Simulation summary

Within DFT-r2SCAN, Nb₂Sn₂O₇ (C2/m, no. 12) is found to have a hole effective mass at 9 degrees from the direction perpendicular to the ab plane of 0.50 m_e, a hole eff. mass (b direction) of 0.62 m_e and a hole band mass in a direction inclined at 9° to [100] of 6.1 m_e.
Within r2SCAN+rVV10, C₂₂H₂₈Cd₃N₂O₁₄P₂ (P-1, no. 2) is found to have a m_h* (13° from b) of 7.1 m_e, a hole effective mass m_h* at 10° from the (100) normal of 14 m_e and a hole effective mass at 20 degrees from the direction perpendicular to the ab plane of 18 m_e.
CuErS₂ (Pnma, no. 62) was studied in DFT-r2SCAN, where its hole eff. mass (b direction) equals 0.72 m_e, its hole effective mass along [001] equals 1.4 m_e and its hole eff. mass (a direction) equals 2.1 m_e.
Fe₆Ba₇S₁₄ (C2/c, no. 15) was studied in r2SCAN+rVV10, where its hole eff. mass (b direction) equals 46 m_e.
C₁₂H₂₈N₆NiO₆ (P-1, no. 2) was studied in r2SCAN+rVV10, where its hole band mass in a direction inclined at 10° to [100] equals 2.1 m_e and its hole eff. mass (b direction) equals 6.7 m_e.
Within r2SCAN+rVV10, PuFr₂O₅ (P4/mmm, no. 123) is found to have a hole effective mass m_h* in the (001) plane of 2.8 m_e and a hole effective mass along [001] of 2.6 m_e.
Ba2B4Se13 (P21/c) was studied in DFT-r2SCAN, where its hole effective mass along [001] equals 1.7 m_e, its hole eff. mass (b direction) equals 2.9 m_e and its m_h* (⊥ bc plane) equals 26 m_e.
Within DFT-r2SCAN, MgSrSi₂O₆ (C2/c, no. 15) is found to have a hole effective mass at 20 degrees from the direction perpendicular to the ab plane of 3.2 m_e, a hole eff. mass (b direction) of 7.8 m_e and a hole band mass in a direction inclined at 20° to [100] of 8.5 m_e.
Within r2SCAN+U, Sr2CoO3Cl (P21/m) is found to have a hole eff. mass (b direction) of 0.87 m_e and a hole eff. mass (a direction) of 2.6 m_e.
Within r2SCAN+U+rVV10, NiAgKCl₆ (P312, no. 149) is found to have a hole effective mass m_h* in the (001) plane of 4.4 m_e.
Within r2SCAN+rVV10, C₇H₁₂ClCuN₅O₆ (P-1, no. 2) is found to have a hole mass along an axis tilted 9° from [1−1−1] of 22 m_e.
Within r2SCAN+rVV10, Hg2GeTe4 (I-4) is found to have a hole effective mass m_h* in the (001) plane of 0.39 m_e and a hole effective mass along [001] of 0.43 m_e. As measured, it has a hole mass of 0.21 m_e (polycrystal, 323 K, density-of-states mass from Seebeck and Hall data).
Within r2SCAN+rVV10, C₃₄H₄₄ (P-1, no. 2) is found to have a hole band mass in a direction inclined at 2° to [100] of 8.4 m_e and a m_h* (7° from b) of 28 m_e.
RuMnRbCl₆ (P312, no. 149) was studied in r2SCAN+U+rVV10, where its hole effective mass m_h* in the (001) plane equals 7.6 m_e and its hole effective mass along [001] equals 13 m_e.
Within r2SCAN+U, Mn₄Li₃O₈ (C2/m, no. 12) is found to have a hole eff. mass (b direction) of 2.3 m_e, a hole effective mass m_h* at 16° from the (100) normal of 3.1 m_e and a m* of holes at 16° from the c-axis of 8.9 m_e.
KNaPbF6 (P-31c) was studied in DFT-r2SCAN, where its hole effective mass along [001] equals 32 m_e.
Within DFT-r2SCAN, YbLa₃O₄Se₃ (Amm2, no. 38) is found to have a hole eff. mass (a direction) of 0.54 m_e, a hole eff. mass (b direction) of 1.8 m_e and a hole effective mass along [001] of 16 m_e.
Within r2SCAN+U, V₁₂Sr₁₆O₃₉ (P1, no. 1) is found to have a hole eff. mass (a direction) of 1.0 m_e and an effective hole mass at 8 degrees from the direction perpendicular to the a–c plane of 3.5 m_e.
FeInTeO6 (P42nm) was studied in r2SCAN+U, where its hole effective mass m_h* in the (001) plane equals 1.9 m_e and its hole effective mass along [001] equals 2.3 m_e.
rubidium scandium double tungstate (P-3m1, no. 164) was studied in DFT-r2SCAN, where its hole effective mass m_h* in the (001) plane equals 3.1 m_e and its hole effective mass along [001] equals 3.3 m_e.
AgBi₃O₁₀P₂ (P1, no. 1) was studied in DFT-r2SCAN, where its m* of holes at 2° from the c-axis equals 1.2 m_e, its effective hole mass at 8 degrees from the direction perpendicular to the a–c plane equals 5.4 m_e and its hole effective mass m_h* at 8° from the (100) normal equals 19 m_e.
Within DFT-r2SCAN, AuYCaS₃ (Cmcm, no. 63) is found to have a hole effective mass along [001] of 0.51 m_e, a hole eff. mass (a direction) of 1.2 m_e and a hole eff. mass (b direction) of 2.6 m_e.
C₁₂H₉BrCl₂N₂O₄ (P-1, no. 2) was studied in r2SCAN+rVV10, where its hole mass along an axis tilted 16° from [10−1] equals 3.8 m_e, its hole mass along an axis tilted 10° from [101] equals 8.9 m_e and its effective hole mass at 2 degrees from the direction perpendicular to the a–c plane equals 38 m_e.
Within r2SCAN+rVV10, AgHg2NpO6 (P-1) is found to have a hole band mass in a direction inclined at 19° to [100] of 2.0 m_e, a hole mass along an axis tilted 6° from [101] of 3.3 m_e and an effective hole mass at 11 degrees from the direction perpendicular to the a–c plane of 3.6 m_e.
Re₂MgBa₂N₆ (R-3m, no. 166) was studied in DFT-r2SCAN, where its hole effective mass m_h* in the (001) plane equals 1.1 m_e and its hole effective mass along [001] equals 5.9 m_e.
Within r2SCAN+U+rVV10, MnSrLiCl₆ (C2, no. 5) is found to have a hole mass along an axis tilted 11° from [10−1] of 1.8 m_e, a hole mass along an axis tilted 15° from [101] of 13 m_e and a hole eff. mass (b direction) of 14 m_e.
Within r2SCAN+U+rVV10, MnTlLi₂Cl₆ (P-1, no. 2) is found to have a hole mass along an axis tilted 12° from [1−11] of 0.51 m_e, a hole mass along an axis tilted 11° from [110] of 1.6 m_e and a hole mass along an axis tilted 25° from [1−1−1] of 2.5 m_e.
Pb4(CO3)Cl6·H2O (P21/m) was studied in r2SCAN+rVV10, where its hole eff. mass (b direction) equals 1.4 m_e, its hole band mass in a direction inclined at 4° to [100] equals 2.1 m_e and its hole effective mass at 4 degrees from the direction perpendicular to the ab plane equals 7.9 m_e.
Within r2SCAN+rVV10, Cu₂BaGeSe₄ (I222, no. 23) is found to have a hole eff. mass (b direction) of 0.37 m_e, a hole effective mass along [001] of 0.53 m_e and a hole eff. mass (a direction) of 0.94 m_e.
Within DFT-r2SCAN, La₂NSeF (C2/m, no. 12) is found to have a hole eff. mass (b direction) of 0.91 m_e and a hole effective mass at 17 degrees from the direction perpendicular to the ab plane of 7.4 m_e.
BaLa2GeN4 (Cmcm) was studied in DFT-r2SCAN, where its hole eff. mass (a direction) equals 1.4 m_e, its hole effective mass along [001] equals 8.5 m_e and its hole eff. mass (b direction) equals 10 m_e.
Within DFT-r2SCAN, wurtzite BeS (P63mc) is found to have a hole effective mass m_h* in the (001) plane of 0.84 m_e and a hole effective mass along [001] of 1.4 m_e.